First-principles data

We ran r²SCAN+rVV10 on NbAu2(11-20) grown on SRO(100) and found that its ideal work of separation is 2.81 J/m², its shortest interatomic distance across the interface is 1.92 Å and its work function difference (film minus the substrate) is 1.92 eV.
We ran r2SCAN on AlRh4Si3 (R3) and found that its rhodium 4d density of states at the Fermi energy per eV per rhodium atom is 0.76, its aluminum 3p density of states at the Fermi energy per eV per aluminum atom is 0.27 and its silicon 3p density of states at the Fermi energy per eV per silicon atom is 0.32.
We ran HSE06 on B4BiCr3O12(11-23) (R32) (terminated by half a plane of O, with half a plane of Cr, B, 2 O (out of 3 O), half a plane of O, O, half a plane of B, Cr, 2 O, 2 O, B (out of BO) and 2 Cr beneath, from the bulk band edges) and found that its CBM depth below vacuum is 2.61 eV.
We ran vdW-DF3-opt1 on Ag2CaCl6Pb (R3) (remark: doubtful) and found that its directionally averaged hole effective mass (harmonic mean) is 1.385 m0.
When FeGa2Te4 (P-42m) (-2.4% strain applied along the [001] axis) is calculated with r2SCAN (remark: not the ground state), the frequency of the lowest Γ-point optical mode (negative values denote imaginary frequencies) is 56.13 cm⁻¹.
When zinc metatitanate (ZnTiO3) (Cmc21) (+1.5% strain applied along the [010] axis) is calculated with SevenNet-0+D3(BJ) (machine-learned potential), the elastic strain energy is 0.911 meV per atom and the σ (uniaxial, tension positive) is 1.798 GPa.
When a dilute Pd dopant in PdSi16Zr15 (C2) is calculated with r2SCAN (remark: with the Pd on Si), the dopant heat of solution ΔH_sol is -0.62 eV, the dopant ΔH_sol at saturation is 0.55 eV, the change in supercell volume induced by a single dopant atom is 6.1 Å³ and the vacancy–solute binding energy Eb is -0.49 eV.
When titanium diantimonide (110)/neodymium oxychloride (001) is calculated with r²SCAN+rVV10 with HSE06 band edges (remark: this method failed a lab check: a barrier's change between two metals on one substrate; 4f levels left out), the n-SBH is 1.72 eV and the p-SBH is 4.22 eV.
We ran MGGAC on GaInN2 (P-4m2) (pressurized to 15 GPa) and found that its theoretical Eg^dir is 1.151 eV. In experiments on In0.5Ga0.5N (alloy, wurtzite, P63mc), the band gap is 1.75 eV (film, 295 K, optical absorption).
We ran r²SCAN+rVV10 on MnNpRbS4 (P21/m) and found that its Rb 4p orbital occupancy per atom is 6.0, its centre of gravity of the occupied Rb 4p states with respect to the Fermi energy is -10.68 eV, its Mn 3d orbital occupancy per atom is 5.3, its centre of gravity of the occupied Mn 3d states with respect to the Fermi energy is -3.15 eV, its Np 6d orbital occupancy per atom is 2.3 and its Np 5f orbital occupancy per atom is 4.0.
When S2Sc3Se2 (C2/m) is calculated with r2SCAN, the mean atomic volume is 21.7 Å3/atom.
We ran HSE06 with spin–orbit coupling on the Al0.375Ga0.625As0.375Sb0.625–Al0.9375Ga0.0625As0.8125Sb0.1875 heterointerface on InP(001) and found that its conduction band offset ΔEc (positive if lower in the first layer) is -0.217 eV, its valence band offset ΔEv (positive if lower in the second layer) is 0.594 eV, its theoretical energy gap of the first layer is 1.163 eV and its theoretical energy gap of the second layer is 1.539 eV.
When Cu2S5Sn2Zr (C2/m) is calculated with r2SCAN, the absolute value of eQV_zz/h at the zirconium nucleus is 24.8 MHz, the highest-frequency Zr NQR line is 7.31 MHz, the main component Vzz of the EFG tensor at Sn is 2.90 ×10²¹ V/m² and the EFG asymmetry parameter η at the Sn site is 0.27.
When AlCTa3(210) (Pm-3m) is calculated with r2SCAN, the surface energy per unit area is 2.08 J/m².
When amorphous C46Si46H8 at 2.660 g/cm³ is calculated with r²SCAN+rVV10 (remark: a learned potential made the glass; this method failed its lab check; its conductivities tend to be low), the diffuson thermal conductivity (Allen-Feldman) at 300 K is 1.33 W m-1 K-1 and the thermal diffusivity (300 K) is 0.646 mm²/s.
When P2RbS7Sc (C2) is calculated with r²SCAN+rVV10, the energy above the convex hull is 0.0 meV per atom, the cohesive energy (E_coh) is 4.06 eV per atom and the ρ is 2.54 g/cc.
We ran r2SCAN on TlYO3 (R-3) and found that its heat of formation is -2.27 eV per atom.
We ran r2SCAN on HfSi2Zr (Pmc21) and found that its N(EF) including spin-orbit coupling is 0.20 per eV per atom and its cohesive energy including spin-orbit coupling is 6.14 eV per atom.
When BrEuI (Pnma) (T/K = 600) is calculated with r²SCAN+rVV10, the lattice contribution to the thermal conductivity parallel to a is 0.48 W m-1 K-1, the κL,b is 0.46 W m-1 K-1 and the κ_lat (c axis) is 0.45 W m-1 K-1.
When AmBa2CuO6 (I4/mmm) is calculated with r2SCAN, the Cu-site μ_spin magnitude (incl. SOC) is 0.54 Bohr magnetons, the Am-site μ_spin magnitude (incl. SOC) is 3.17 Bohr magnetons and the O-site μ_spin magnitude (incl. SOC) is 0.07 Bohr magnetons.
We ran r2SCAN on In3N4Sc (P-43m) and found that its heat of formation is -0.52 eV per atom.
When Bi2Ge3O9 (P63/m) is calculated with r²SCAN+rVV10, the net spin moment is 0.00 μB per atom.
We ran r2SCAN on Ag3OF (P21/c) and found that its average Ag Bader charge is 0.57 e, its average O Bader charge is -0.97 e and its average F Bader charge is -0.75 e.
We ran r2SCAN on B2Ir5Y2 (R-3m) and found that its elastic shear modulus is 103 GPa, its elastic modulus (E) is 269 GPa, its Poisson's ratio is 0.31, its ρ is 14.3 g/cc, its bulk modulus B is 231 GPa and its universal elastic anisotropy index is 0.29.
We ran r²SCAN+rVV10 on Bi2NpRb3Se6 (C2/m) and found that its energy above the convex hull is 0.0 meV per atom, its cohesive energy (E_coh) is 3.60 eV per atom, its ρ is 6.03 g/cc and its SOC-corrected formation energy is -1.142 eV per atom.
We ran rVV10 on F6NO2Pd (Cmmm) (pressurized to 1.5 GPa) (remark: without LO-TO splitting) and found that its ω_max(Γ) is 2312 cm⁻¹.
When CN2NbTa2 (Pm) is calculated with r2SCAN, the D(E) averaged from about 0.4 eV below to about 0.4 eV above EF is 0.231 states/eV per atom.
When Nb on the Cu site (Nb_Cu) in Cu6NbTe8V (P-42m) (2e site, x = 0.5, y = 0, z = 0, in the growth limit that most favours the defect) is calculated with r²SCAN+rVV10 with HSE06 band edges (remark: further charges may be stable), the defect formation energy at mid-gap is 2.74 eV.
We ran r2SCAN on cubic Laves phase Fe2Hf and found that its average Hf Bader charge is 1.30 e and its average Fe Bader charge is -0.65 e.
We ran r²SCAN+U on BaCdO5Pu (C2/c) and found that its energy above the convex hull is 98 meV per atom and its ρ is 6.74 g/cc.
We ran PBEsol on CdSSeSr (R3m) and found that its frequency of the lowest Γ-point optical mode (negative values denote imaginary frequencies) is 76.53 cm⁻¹, its mean electronic dielectric constant ε∞ is 7.005, its directionally averaged long-wavelength refractive index is 2.647 and its optical birefringence (extraordinary minus ordinary) is -0.087.
We ran r2SCAN on CMn2Si2Ti2 (I4/mmm) (lattice parameters set to Mn2Zr2CSi2 values) and found that its D(E) averaged from about 0.2 eV below to about 0.2 eV above EF is 0.440 states/eV per atom, its spin polarization ratio near the Fermi energy is 27.08 % and its largest single-site spin moment (m_max) is 2.713 Bohr magnetons.